First-principles data

According to DFT-r2SCAN, LiGa (space group Fd-3m) has a formation energy relative to the convex hull of 11 meV atom⁻¹, a cohesion energy of 2.57 eV atom⁻¹, a DOS at the Fermi level of 0.08 per eV per atom, a bare electronic specific heat coefficient γ of 0.40 mJ/(mol K²) and a ρ_calc of 4.33 g/cm3.
According to DFT-r2SCAN, ThTcAl (space group Pnma) has a formation energy relative to the convex hull of 0.0 meV atom⁻¹, a cohesion energy of 5.71 eV atom⁻¹, a DOS at the Fermi level of 0.43 per eV per atom, a bare electronic specific heat coefficient γ of 3.03 mJ/(mol K²), a ρ_calc of 9.50 g/cm3 and a spin-orbit-corrected formation energy per atom of -0.446 eV atom⁻¹.
At the DFT-r2SCAN level, MnNiTa4 (space group I422) shows a formation energy relative to the convex hull of 83 meV atom⁻¹, a cohesion energy of 6.71 eV atom⁻¹, a DOS at the Fermi level of 0.78 per eV per atom, a bare electronic specific heat coefficient γ of 10.98 mJ/(mol K²), a ρ_calc of 14.65 g/cm3 and a spin-orbit-corrected formation energy per atom of -0.100 eV atom⁻¹.
At the DFT-r2SCAN level, AlHfNiPt (space group F-43m) shows a formation energy relative to the convex hull of 85 meV atom⁻¹, a cohesion energy of 5.94 eV atom⁻¹, a DOS at the Fermi level of 0.58 per eV per atom, a bare electronic specific heat coefficient γ of 5.44 mJ/(mol K²), a ρ_calc of 12.5 g/cm3 and a spin-orbit-corrected formation energy per atom of -0.862 eV atom⁻¹.
At the DFT-r2SCAN level, Pd2SSe (space group P-4m2) shows a formation energy relative to the convex hull of 35 meV atom⁻¹, a cohesion energy of 3.82 eV atom⁻¹, a DOS at the Fermi level of 0.15 per eV per atom, a bare electronic specific heat coefficient γ of 1.40 mJ/(mol K²) and a ρ_calc of 6.62 g/cm3.
According to DFT-r2SCAN, Cu6Mg6Sr (space group Immm) has a formation energy relative to the convex hull of 74 meV atom⁻¹, a cohesion energy of 2.77 eV atom⁻¹, a DOS at the Fermi level of 0.42 per eV per atom, a bare electronic specific heat coefficient γ of 13.0 mJ/(mol K²) and a ρ_calc of 4.56 g/cm3.
At the DFT-r2SCAN level, Co2Ni2Te5 (space group P-1) shows a formation energy relative to the convex hull of 82 meV atom⁻¹, a cohesion energy of 3.46 eV atom⁻¹, a DOS at the Fermi level of 0.56 per eV per atom, a bare electronic specific heat coefficient γ of 11.88 mJ/(mol K²), a ρ_calc of 8.04 g/cm3 and a spin-orbit-corrected formation energy per atom of -0.106 eV atom⁻¹.
At the DFT-r2SCAN level, Cu3Au-type MnNi3 shows a formation energy relative to the convex hull of 0.0 meV atom⁻¹, a cohesion energy of 4.50 eV atom⁻¹, a DOS at the Fermi level of 0.44 per eV per atom, a bare electronic specific heat coefficient γ of 4.12 mJ/(mol K²) and a ρ_calc of 8.59 g/cm3.
At the DFT-r2SCAN level, B4CrV (space group P6/mmm) shows a formation energy relative to the convex hull of 0.0 meV atom⁻¹, a cohesion energy of 6.05 eV atom⁻¹, a DOS at the Fermi level of 0.32 per eV per atom, a bare electronic specific heat coefficient γ of 4.56 mJ/(mol K²) and a ρ_calc of 5.15 g/cm3.
At the DFT-r2SCAN level, Co2Ti2Y (space group I4/mmm) shows a formation energy relative to the convex hull of 142 meV atom⁻¹, a cohesion energy of 4.77 eV atom⁻¹, a DOS at the Fermi level of 0.65 per eV per atom, a bare electronic specific heat coefficient γ of 7.70 mJ/(mol K²) and a ρ_calc of 6.00 g/cm3.
According to r²SCAN+rVV10, Cu2GeTe4Tl2 (space group Fmm2) has a formation energy relative to the convex hull of 21 meV atom⁻¹, a cohesion energy of 3.18 eV atom⁻¹, a DOS at the Fermi level of 0.018 per eV per atom, a bare electronic specific heat coefficient γ of 0.36 mJ/(mol K²), a ρ_calc of 7.58 g/cm3 and a spin-orbit-corrected formation energy per atom of -0.149 eV atom⁻¹.
According to DFT-r2SCAN, Sm-type Y (space group R-3m) has a formation energy relative to the convex hull of 4 meV atom⁻¹, a cohesion energy of 4.12 eV atom⁻¹, a DOS at the Fermi level of 0.78 per eV per atom, a bare electronic specific heat coefficient γ of 1.83 mJ/(mol K²) and a ρ_calc of 4.41 g/cm3. As measured, Y (P63/mmc) has a cohesive energy of 101 kcal/mol (298 K) and a Sommerfeld coefficient of 8.2 mJ/(mol K²) (below 4 K, by heat capacity, on metal refined by electrotransport). As measured, Y (hcp, P63/mmc) has a density of 4.47 g/cm³ (298 K).